First-principles data

crystal; symmetry; system; functional; G0W0 quasiparticle band gap (r2SCAN starting point) [eV]; G0W0/r2SCAN lowest spin-allowed direct bandgap [eV]; exchange splitting of the conduction band minimum from G0W0 on top of r2SCAN [eV]; VBM spin splitting from G0W0 with an r2SCAN starting point [eV]; measured
orthorhombic CrVO4; Cmcm; start: r²SCAN; G0W0 from r2SCAN; 3.20; 3.36; 0.00; 0.00; optical gap = 2.62 eV (from a Tauc plot for direct transitions, at room temperature, by optical absorption, on a pressed polycrystalline pellet)